r2SCAN gives Ag2Ga2TeS3 [C2] a mean atomic volume of 24 Å^3/atom. HSE06+D3(BJ) predicts that trigonal Pt2PdSe6 [P-31m] has a mean atomic volume of 19 Å^3/atom. r2SCAN gives trigonal TiCu2P2 [P-3m1] a mean atomic volume of 14 Å^3/atom. r2SCAN predicts that tetragonal ScZr2Rh [P4mm] has a mean atomic volume of 20 Å^3/atom. PBEsol predicts that orthorhombic La2Cu3Ge [Pmm2] has a mean atomic volume of 21 Å^3/atom. r2SCAN+U gives rhombohedral LiTaMo2O6 [R3] a mean atomic volume of 12 Å^3/atom. PET-OMAD-S (machine-learned potential) gives monoclinic Li2HgGeS3Se [Cm] a mean atomic volume of 22 Å^3/atom. r2SCAN+U gives CrF3 [I4/mcm] a mean atomic volume of 13 Å^3/atom. r2SCAN gives MnAlB [C2/m] a mean atomic volume of 10 Å^3/atom. r2SCAN gives Ni3ZnSi2 [P1] a mean atomic volume of 11 Å^3/atom. r2SCAN+rVV10 gives Mg3Pd4Sb [R-3m] a mean atomic volume of 16 Å^3/atom. GFN1-xTB (tight binding) gives cubic AuRh7 [Fm-3m] (under uniaxial strain of +1.2% in the [110] direction) a mean atomic volume of 15 Å^3/atom. optPBE-vdW predicts that rhombohedral Ge3Bi2Te6 [R3m] has a mean atomic volume of 32 Å^3/atom. As measured, it has a volume of 28.37 Å³/atom (diffraction). SevenNet-l3i5+D3(BJ) (machine-learned potential) predicts that monoclinic Cd4GeSiO8 [P2/m] has a mean atomic volume of 11 Å^3/atom. r2SCAN+rVV10 gives Ti2SiS5 [P1] a mean atomic volume of 20 Å^3/atom. r2SCAN+rVV10 predicts that triclinic C24H20Cl2N4 [P-1] has a mean atomic volume of 10 Å^3/atom.